1. LiSrN [P42/mmc]: r2SCAN+rVV10 magnetization M 0.00 μ_B/atom
2. tetragonal LiCaPaF₈ [I-4, tetragonal]: r2SCAN magnetization M 0.00 μ_B/atom
3. rhombohedral NaYbS₂ [R-3m, rhombohedral]: vdW-DF2 magnetization M 0.19 μ_B/atom; vs experiment: saturation moment per atom 0.4 μB (in a saturating field, in the basal plane, high-field magnetization)
4. Ca2MnRh3Ge4 [P-4m2]: r2SCAN magnetization M 0.00 μ_B/atom